{"compound": "CuLi3O2", "space_group": "Ibam, No. 72", "method": "DFT-r2SCAN", "density [g cm⁻³]": 3.53, "energy above the lowest-energy combination of other phases [meV/atom]": 22, "cohesive energy per atom [eV per atom]": 4.01}
{"compound": "CsF7Se", "space_group": "R3, No. 146", "method": "DFT-HSE06", "calculated band gap [eV]": 1.64}
{"compound": "fcc Cu", "system": "+2% uniaxial strain parallel to [111]", "method": "DFT-PBEsol", "DOS within ~0.2 eV of EF [states/eV per atom]": 0.300, "average Fermi velocity [10⁵ m/s]": 10.84, "Drude ħω_p (rms average over x, y and z) [eV]": 9.031, "ħω_p,ab [eV]": 9.044, "unscreened plasma frequency along c [eV]": 9.006, "bulk resistivity × MFP, directional mean [10⁻¹⁶ Ω m²]": 6.574, "lab value": "unstrained Cu (Fm-3m): plasma energy 9.3 eV (bulk), plasma energy 8.4 eV (300 K, infrared Drude fit), plasma energy 8.88 eV (Drude fit to measured dielectric function)"}
{"compound": "As2S3", "space_group": "P4_132, No. 213", "method": "DFT-r2SCAN", "density [g cm⁻³]": 1.87, "energy above the lowest-energy combination of other phases [meV/atom]": 41, "cohesive energy per atom [eV per atom]": 3.05, "lab value": "As2S3 (orpiment, P21/c): density 3.5 g/cm³ (specific gravity of mineral); As2S3 (phase not stated): cohesive energy 3.32 eV per atom (heats of formation)"}
{"compound": "AgCl3LiRb", "space_group": "Cc, No. 9", "method": "DFT-HSE06", "net magnetization [μB per atom]": 0.00}
{"compound": "monoclinic CrS", "method": "DFT-r2SCAN", "density [g cm⁻³]": 4.18, "energy above the lowest-energy combination of other phases [meV/atom]": 16, "cohesive energy per atom [eV per atom]": 4.09, "lab value": "density 4.14 g/cm³ (monoclinic); CrS (phase not stated): cohesive energy 824 kJ/mol (heats of formation)"}
{"compound": "CaCu4Ge4La", "space_group": "C2/m, No. 12", "method": "optB88-vdW", "remark": "doubtful: it includes the strain energy of another functional's geometry", "formation energy from the elements [eV per atom]": -0.43}
{"compound": "F4Np", "space_group": "I422, No. 97", "method": "DFT-HSE06", "highest magnetic moment on any atom [μ_B]": 2.65, "magnetic polarization J [T]": 0.50, "E(lowest non-FM order) − E(FM) [meV per magnetic atom]": 1}
{"compound": "C2Ta2TiV", "space_group": "Pm, No. 6", "method": "DFT-r2SCAN", "volume per atom [Å^3/atom]": 12.8}
{"compound": "Ca3PN", "space_group": "Pm-3m", "method": "r2SCAN+rVV10", "formation energy from the elements [eV per atom]": -1.25}
{"compound": "TeZr2", "space_group": "P6_3/mmc, No. 194", "method": "DFT-r2SCAN", "volume per atom [Å^3/atom]": 24.6}
{"compound": "NiTe2", "space_group": "C2/c, No. 15", "method": "r2SCAN+rVV10", "volume per atom [Å^3/atom]": 28.6, "lab value": "NiTe2 (P-3m1): volume 22.94 Å³/atom (diffraction)"}
{"compound": "As2Ga5InSb4", "space_group": "P3m1, No. 156", "system": "substitutional Se on the As site (next to 4 Ga), 1 out of 6", "method": "DFT (LDA)", "calculated E_gap (HOMO-LUMO) [eV]": 0.000}
{"compound": "SbGaSe2Te", "space_group": "C2/m", "system": "sheet, 1 layer", "method": "PBE+D3(BJ)", "remark": "doubtful: the cells may differ in a second way, such as a distortion that only some of them made, so their differences needn't come from the stated change", "energy of cleavage [J m-2]": 0.41}
{"compound": "IrMgZn2", "space_group": "Fm-3m, No. 225", "method": "DFT-r2SCAN", "density [g cm⁻³]": 10.00, "cohesive energy per atom [eV per atom]": 3.25, "N(EF) [per eV per atom]": 0.36}
{"compound": "O2Sn", "space_group": "P3_221, No. 154", "method": "DFT-HSE06", "calculated band gap [eV]": 3.41, "lab value": "O2Sn (rutile, P42/mnm): band gap 3.8 eV (powder, UV-vis-NIR diffuse reflectance)"}
{"compound": "CoF6K2Ni", "space_group": "P4/mmm, No. 123", "method": "a test of r2SCAN+U's magnetic order (no splitting calculated)", "average altermagnetic spin splitting (HSE06) [eV]": 0.000}
{"compound": "InN4ScY2", "space_group": "P4mm, No. 99", "method": "WC", "calculated smallest direct gap [eV]": 0.381}
{"compound": "Ca4MnO5", "space_group": "C2/m", "system": "double counting: following, kelvin: 600", "method": "PBEsol+DMFT at 600 K, paramagnetic", "paramagnetic bandgap Eg calculated with DMFT [eV]": 4.9, "maximum persistent local magnetic moment along one axis in the paramagnetic state (DMFT) [μ_B]": 4.9, "largest unscreened (instantaneous) local moment along one axis within DMFT [μ_B]": 4.88}
{"compound": "Ca2HN", "space_group": "R-3m, No. 166", "method": "HSE06@PBE", "calculated band gap [eV]": 3.21}
{"compound": "MoNNb", "space_group": "P3m1, No. 156", "method": "PET-OMat-S (machine-learned potential)", "formation energy from the elements [eV per atom]": -0.47}
{"compound": "Au3Bi2Ga", "space_group": "P3m1, No. 156", "method": "r2SCAN with spin-orbit coupling", "average band spin splitting at the Fermi energy calculated with r2SCAN [meV]": 185}
{"compound": "CGaHfV", "space_group": "P-6m2, No. 187", "method": "DFT-PBEsol", "ρ(300 K) [micro-ohm cm]": 55.0}
{"compound": "KAsF6", "space_group": "P312", "method": "r2SCAN+rVV10", "density [g cm⁻³]": 2.88, "energy above the lowest-energy combination of other phases [meV/atom]": 42, "cohesive energy per atom [eV per atom]": 3.81}
{"compound": "cubic AsB", "method": "PBEsol on HSE06 bands + spin-orbit coupling", "electron mobility averaged over all directions at 300 K [cm²/Vs]": 1348, "isotropically averaged hole mobility (T = 300 K) [cm²/Vs]": 2142}
{"compound": "AgNa4O6W", "space_group": "C2/m, No. 12", "method": "DFT-r2SCAN", "highest magnetic moment on any atom [μ_B]": 0.38, "magnetic polarization J [T]": 0.00, "E(lowest non-FM order) − E(FM) [meV per magnetic atom]": -49}
{"compound": "HfS5SeSn2", "space_group": "Cm, No. 8", "system": "sheet, 1-layer slab", "method": "PET-OMAD-S+D3(BJ) (machine-learned potential)", "energy of cleavage [J m-2]": 0.52}
{"compound": "GeSr2", "space_group": "Fm-3m, No. 225", "method": "DFT-HSE06", "calculated smallest direct gap [eV]": 0.76}
{"compound": "HAlO2", "space_group": "Pmn21", "system": "+3% biaxial strain in the (001) plane, other dimensions held", "method": "DFT-PBEsol", "remark": "doubtful", "directional harmonic mean hole mass ⟨1/mh*⟩⁻¹ [m₀]": 1.102}
{"compound": "half-Heusler CoSnV", "method": "DFT-PBEsol", "lowest optical phonon frequency at Γ (imaginary shown as negative) [cm-1]": 228.5, "optical anisotropy Δn (ne − no)": 0.000}
{"compound": "rock-salt AgBr", "space_group": "Fm-3m", "method": "PET-OMAD-S (machine-learned potential)", "volume per atom [Å^3/atom]": 22.9, "lab value": "volume 24.04 Å³/atom (diffraction)"}
{"compound": "HgK4P2", "space_group": "R-3m, No. 166", "method": "DFT-HSE06", "calculated smallest direct gap [eV]": 1.78}